Computed values

We ran DFT-PBEsol on Mg2Nb2O7 (magnesium niobium oxide) (C2/m, #12) and found that its static dielectric constant is 19.
We ran r2SCAN and PBEsol+U on Ba2YbBiO6 (barium ytterbium bismuth oxide) (R-3, #148) and found that its static dielectric constant is 24.
When tetradymite-type Bi2Te2Se (R-3m) is calculated with r2SCAN and r2SCAN+rVV10, the static dielectric constant is 60.
When GeO2 (P42/mnm) is measured, the static permittivity is 14.5 (single crystal, in the basal plane, infrared reflectance). When GeO2 (Cc) is calculated with DFT-r2SCAN, the static dielectric constant is 5.